Calculated properties

## K3RuO5 in P63mc
DFT (r2SCAN) results
calculated direct gap Eg^dir: 0.58 eV

## KAsF6 in R-3
r²SCAN+rVV10 results
average volume per atom: 14.5 Å3/atom
measured: volume = 14.17 Å³/atom (291 K, diffraction)